## rhombohedral Sr₂PBr (R3̄m)
PBEsol results
lowest zone-center optical phonon frequency (negative if imaginary): 70.68 1/cm
⟨ε∞⟩: 5.697
average lattice thermal conductivity at 300 K: 1.907 W/m·K
κL perpendicular to c at 300 K: 2.218 W/m·K
lattice thermal conductivity in the c direction at 300 K: 1.286 W/m·K
mean phonon thermal conductivity κph at 300 K, excluding phonon-isotope scattering: 1.919 W/m·K

## CdCl2 (R-3m), +1.6% uniaxial strain along [11-20]
PBE+D4 results
lowest zone-center optical phonon frequency (negative if imaginary): 124.8 1/cm

## rhombohedral In₂SeS (R3m)
PET-OMAD-S+D3(BJ) (machine-learned potential) results
lowest zone-center optical phonon frequency (negative if imaginary): 54.89 1/cm
average lattice thermal conductivity at 300 K: 6.690 W/m·K
κL perpendicular to c at 300 K: 8.963 W/m·K
lattice thermal conductivity in the c direction at 300 K: 2.142 W/m·K
mean phonon thermal conductivity κph at 300 K, excluding phonon-isotope scattering: 6.793 W/m·K

## hexagonal cesium selenide Cs₂Se (P6₃/mmc), 0.5 GPa
PET-OMAD-S (machine-learned potential) results
lowest zone-center optical phonon frequency (negative if imaginary): 36.26 1/cm

## NiAl2 (Cmcm)
PBEsol results
lowest zone-center optical phonon frequency (negative if imaginary): 115.3 1/cm

## Ga2NP (P-4m2), -1.2% uniaxial strain along [100]
PET-MAD-S 1.6 (machine-learned potential) results
lowest zone-center optical phonon frequency (negative if imaginary): 135.2 1/cm

## TaRe2 (P-3m1)
PET-OMat-S (machine-learned potential) results
lowest zone-center optical phonon frequency (negative if imaginary): 130.0 1/cm

## rhombohedral CaCN₂ (R3̄m), biaxial ε∥ = +0.75%, (0001) plane
WC results
lowest zone-center optical phonon frequency (negative if imaginary): 254.0 1/cm

## NiAs-type CuSn
PBEsol results
lowest zone-center optical phonon frequency (negative if imaginary): 115.6 1/cm
phonon-limited basal-plane resistivity at 300 K: 5.019 uOhm cm
phonon-limited resistivity along the c axis at 300 K: 6.710 uOhm cm
λep: 0.322
conduction-electron mean free path at 300 K: 16.98 nm

## Ta2RuCu (I4/mmm)
PBEsol results
lowest zone-center optical phonon frequency (negative if imaginary): 109.6 1/cm
phonon-limited basal-plane resistivity at 300 K: 26.01 uOhm cm
phonon-limited resistivity along the c axis at 300 K: 30.94 uOhm cm
λep: 0.815
conduction-electron mean free path at 300 K: 3.584 nm

## L12 Ga₃Sc (Pm3̄m), biaxial ε∥ = -2.25%, (111) plane
PBE results
lowest zone-center optical phonon frequency (negative if imaginary): 126.7 1/cm

## alpha-quartz SiO₂, uniaxial [0001] strain of +2.4%
PBEsol results
lowest zone-center optical phonon frequency (negative if imaginary): 115.5 1/cm
average lattice thermal conductivity at 300 K: 4.198 W/m·K
κL perpendicular to c at 300 K: 3.404 W/m·K
lattice thermal conductivity in the c direction at 300 K: 5.785 W/m·K
mean phonon thermal conductivity κph at 300 K, excluding phonon-isotope scattering: 4.206 W/m·K
experiment: unstrained SiO2 (P3121): thermal conductivity 6.21 W/(m K) (single crystal, in the basal plane, 300 K, TPRC recommended value from compiled measurements); unstrained SiO2 (low quartz, P3121): thermal conductivity 10 W/(m K) (single crystal, along c, 298 K); unstrained SiO2 (quartz, P3121): thermal conductivity 7.8 W/(m K) (laboratory mineral value)